{"compound": "LiNi2Sn3", "space_group": "P-6m2", "method": "r2SCAN", "electrical resistivity of a square nanowire 8 nm wide at 300 K (r2SCAN) [uOhm cm]": 18.8}
{"compound": "zinc germanium nitride", "space_group": "R-3m, #166", "system": "biaxially strained by +1.2% in the (0001) plane", "method": "PBEsol", "a-axis length [Å]": 2.990, "cell length c [Å]": 14.97, "calculated density [g/cc]": 7.135, "mean NN distance [Å]": 2.090, "minimum distance from Ge to its nearest neighbors [Å]": 2.046, "distance from Ge to its farthest first-shell neighbor [Å]": 2.046}
{"compound": "Cs2 I6 Ni1 V1", "space_group": "Fm-3m, #225", "system": "element: Ni", "method": "r²SCAN+U (U by linear response)", "r2SCAN+U band gap (on-site term only, from r2SCAN linear response) [eV]": 1.45}
{"compound": "Cr1 Mo3", "space_group": "Fm-3m, #225", "method": "PBEsol", "calculated density [g/cc]": 9.823, "mean NN distance [Å]": 2.652, "a-axis length [Å]": 6.125, "mean interatomic distance between chromium and its 8 nearest neighbouring atoms [Å]": 2.652, "mean interatomic distance between molybdenum and its 8 nearest neighbouring atoms [Å]": 2.652}
{"compound": "Al1 Ga1 In1 Sb3", "space_group": "P3m1, #156", "method": "PBEsol", "E_f [eV/atom]": -0.08}
{"compound": "Mo3 W1", "space_group": "P4/mmm, #123", "method": "PBE", "remark": "doubtful", "density of states N(E) averaged over approximately E_F ± 0.2 eV [states/eV per atom]": 0.519}
{"compound": "Mn1 N1 Sn1 Th1", "space_group": "P21/m, #11", "method": "r²SCAN+rVV10", "calculated density [g/cc]": 8.21, "energy above the convex hull of competing phases [meV per atom]": 51, "cohesion energy [eV/atom]": 5.52, "D(E_F) [per eV per atom]": 0.35}
{"compound": "Br5 Ca4 Sb1", "space_group": "Immm, #71", "method": "r²SCAN+rVV10", "theoretical smallest direct gap [eV]": 1.65}
{"compound": "Cd1 Mg1 Se2", "space_group": "P3m1, #156", "system": "constrained to the MgZnSe2 lattice", "method": "LDA", "effective mass of electrons [mₑ]": 0.13}
{"compound": "Br2 Cl3 Cs1 Mn1", "space_group": "Imma, #74", "method": "r²SCAN+rVV10", "site magnetic moment (max.) [μ_B]": 4.37, "saturation magnetic polarisation J_s [T]": 0.00, "magnetic energy difference ΔE = E_other − E_FM (lowest-energy other order) [meV per magnetic atom]": -36}
{"compound": "cadmium diarsenide", "space_group": "I4122, #98", "system": "at a pressure of 0.5 GPa", "method": "PBEsol", "remark": "doubtful: the gap is so narrow that the bands may be inverted", "effective mass of electrons [mₑ]": 0.20, "observed": "CdAs2 (I4122) at ambient pressure: electron mass = 0.2 m_e"}
{"compound": "tin diselenide (001)", "space_group": "Fd-3m, #227", "system": "11.1 Å thick film", "method": "revPBE", "E_vac − E_VBM [eV]": 5.58}
{"compound": "Cd4 Se3 Te1", "space_group": "Cm, #8", "method": "PET-OMAD-S (machine-learned potential)", "bulk modulus K [GPa]": 47}
{"compound": "Al3 As1 Ga2 Sb4", "space_group": "Imm2, #44", "method": "PET-OMAD-S (machine-learned potential)", "remark": "without LO-TO splitting", "highest Γ-point phonon frequency [1/cm]": 337}
{"compound": "As2 Ba1 Pb2", "space_group": "P-3m1, #164", "method": "PBEsol", "lowest q = 0 optical phonon frequency ν_opt (minus sign if imaginary) [1/cm]": 50.57}
{"compound": "Ba1 Fe2 Na1 O6", "space_group": "P1, #1", "method": "r2SCAN", "remark": "the magnetic order is undecided", "total magnetic moment per atom [μB/atom]": 0.07}
{"compound": "rock-salt hafnium nitride", "space_group": "Fm-3m, #225", "method": "PBE", "volume per atom [Å³/atom]": 11.5, "observed": "volume = 11.53 Å³/atom (diffraction)"}
{"compound": "H3 Ir1 Th1", "space_group": "P-6m2, #187", "method": "r2SCAN", "calculated density [g/cc]": 11.35, "energy above the convex hull of competing phases [meV per atom]": 297, "cohesion energy [eV/atom]": 4.32}
{"compound": "aluminum nitride", "method": "PBE", "theoretical lowest direct band-gap energy E_dir [eV]": 4.056, "observed": "band gap = 6.2 eV (wurtzite, 300 K, direct)"}
{"compound": "Hf1 N2 Ta1", "space_group": "P-6m2, #187", "method": "PBE", "volume per atom [Å³/atom]": 11.2}
{"compound": "Ag4 Fe5 O10", "space_group": "P-1, #2", "method": "r²SCAN+U", "calculated density [g/cc]": 5.91, "energy above the convex hull of competing phases [meV per atom]": 55, "D(E_F) [per eV per atom]": 0.33}
{"compound": "Re1 Se4 W1", "space_group": "P21/m, #11", "system": "constrained to the WReS4 lattice", "method": "rev-vdW-DF2", "density of states N(E) averaged over approximately E_F ± 0.4 eV [states/eV per atom]": 0.345}
{"compound": "MgSeO4", "space_group": "Cmcm", "method": "r2SCAN", "total magnetic moment per atom [μB/atom]": 0.00}
{"compound": "sodium chloride", "method": "HSE06@PBE", "theoretical band gap [eV]": 6.47, "observed": "band gap = 8.8 eV (cubic)"}